DFT results

## Y$_{2}$Hf$_{3}$N$_{6}$ [C2/m]
r2SCAN meta-GGA results
calculated bandgap energy: 0.92 eV

## C$_{6}$H$_{8}$Cl$_{2}$N$_{4}$ [C2/c]
HSE06 hybrid DFT results
calculated bandgap energy: 4.66 eV

## Sr$_{7}$Pb$_{3}$N$_{2}$ [I4/mmm]
HSE06 hybrid DFT results
calculated bandgap energy: 0.00 eV

## AuAsTe [Cm], (010) facet, 8.0 Å slab
HSE06 hybrid DFT results
calculated bandgap energy: 0.00 eV

## BaInGa$_{2}$Ge [Imm2]
HSE06 hybrid DFT results
calculated bandgap energy: 0.00 eV

## SrNi$_{2}$Si$_{2}$N [I4/mmm], [100] axis strained uniaxially by +1%
HSE06 hybrid DFT results
calculated bandgap energy: 0.00 eV

## K$_{2}$LiP [R3m]
HSEsol results
calculated bandgap energy: 0.93 eV

## RbNa$_{2}$Sc$_{3}$Te$_{6}$ [Cm]
HSE06 hybrid DFT results
calculated bandgap energy: 1.56 eV

## antimony selenobromide [P2$_{1}$/m]
rVV10 results
calculated bandgap energy: 0.67 eV
experimental value: SbSeBr (Pnma): band gap = 1.92 eV (single crystal, photoconductivity spectrum)

## strontium copper oxychloride [I4/mmm]
revPBE results
remark: it relaxed far from the starting structure
calculated bandgap energy: 0.00 eV
experimental value: optical gap = 2.0 eV (roughly, at the peak of the charge-transfer exciton, at an unstated temperature, from the optical absorption spectrum)

## cubic barium disilicide
TASK results
calculated bandgap energy: 0.45 eV
experimental value: BaSi2 (orthorhombic, BaSi2 type, Pnma): band gap = 1.3 eV (300 K, indirect; one of two listed values)

## Fe(C$_{3}$H$_{6}$O)$_{2}$(SCN)$_{2}$ [P$\bar{1}$]
HSE06 hybrid DFT results
calculated bandgap energy: 2.88 eV

## Cs$_{2}$NbI$_{2}$Br$_{4}$ [I4/mmm]
HSE06 hybrid DFT results
calculated bandgap energy: 1.10 eV

## CoMn$_{7}$ [Fm$\bar{3}$m]
HSE06 hybrid DFT results
calculated bandgap energy: 0.00 eV

## LaMgAuGe$_{2}$ [I$\bar{4}$m2]
r2SCAN meta-GGA results
calculated bandgap energy: 0.00 eV

## weberite-type Gd$_{3}$NbO$_{7}$ [Cmcm]
HSE06 hybrid DFT results
calculated bandgap energy: 4.31 eV

## Zr$_{3}$Se$_{2}$Te$_{4}$ [P$\bar{3}$m1], (0001) plane strained biaxially by -1.5%
HSE06+D3(BJ) results
calculated bandgap energy: 0.00 eV

## ZnTa2O6 [Imm2]
HSE06 hybrid DFT results
calculated bandgap energy: 4.48 eV
experimental value: ZnTa2O6 (Pbcn): band gap = 4.36 eV

## FeGa3O6 [C2/c]
r²SCAN+rVV10 results
calculated bandgap energy: 1.92 eV
experimental value: Ga1.5Fe0.5O3 (alloy, C2/m): band gap = 2.78 eV (film, doped, optical transmission)

## Ce$_{2}$Np$_{2}$N$_{7}$ [Fd$\bar{3}$m]
HSE06 hybrid DFT results
calculated bandgap energy: 1.63 eV

## SrMgF4 [P21]
rev-vdW-DF2 results
calculated bandgap energy: 6.72 eV

## CsAuS [Cmcm]
PBEsol+D3(BJ) results
calculated bandgap energy: 1.62 eV

## Cs$_{3}$PaNp$_{2}$Te$_{6}$ [C2/m]
r²SCAN+rVV10 results
calculated bandgap energy: 0.00 eV

## AgIrF$_{5}$ [C2/c]
r2SCAN meta-GGA results
calculated bandgap energy: 0.53 eV

## WNbCN [Pmma]
DFT (PBEsol) results
calculated bandgap energy: 0.00 eV

## CaMg4Sn5 [P4/mmm]
r2SCAN meta-GGA results
calculated bandgap energy: 0.00 eV

## Fe$_{5}$Co$_{2}$ [C2/m], [010] axis strained uniaxially by +3%
mBEEF results
calculated bandgap energy: 0.00 eV

## RbMnHfF$_{7}$ [Cmcm]
HSE06 hybrid DFT results
calculated bandgap energy: 6.37 eV

## SrGe$_{2}$O$_{5}$ [C2/c]
GW (G0W0@r²SCAN) results
calculated bandgap energy: 5.17 eV

## Nd$_{3}$TaO$_{4}$Cl$_{6}$ [P6$_{3}$/m]
HSE06 hybrid DFT results
remark: 4f levels left out
calculated bandgap energy: 5.10 eV

## Na$_{3}$CrH$_{6}$ [C2/m]
DFT-LDA results
calculated bandgap energy: 1.43 eV

## Ca$_{3}$Cd$_{4}$In$_{2}$ [C2/m], using the Ca$_{3}$Ag$_{4}$In$_{2}$ cell parameters
DFT (PBEsol) results
calculated bandgap energy: 0.00 eV